DFT results

| Compound | Symmetry | Theory | Result | measured |
|---|---|---|---|---|
| Ta₃I₇ | C2/m | HSE06 | theoretical Eg (direct) 1.41 eV | - |
| ThSeS | Pnma | HSE06 | theoretical Eg (direct) 1.16 eV | - |
| NaLiB₂F₈ | R32 | HSE06 | theoretical Eg (direct) 9.96 eV; crystallographic density Dx 2.47 g cm⁻³; formation energy with respect to competing phases 50 meV/atom | - |
| RbNiWCl6 | P3m1 | r²SCAN+U+rVV10 | theoretical Eg (direct) 2.30 eV | - |
| tungsten diselenide (WSe₂) | P-6m2 | HSE06 | theoretical Eg (direct) 2.01 eV | WSe2 (P63/mmc): smallest direct gap = 1.69 eV (0 K, reflectance of the A exciton) |
| BiSbS₃ | P2₁/m | HSE06 | theoretical Eg (direct) 1.84 eV | - |
| magnesium iodate (Mg(IO₃)₂) | P-3 | HSE06+D3 | theoretical Eg (direct) 5.35 eV; crystallographic density Dx 5.19 g cm⁻³ | - |
| TaCsB₂O₆ | Amm2 | HSE06 | theoretical Eg (direct) 5.25 eV | - |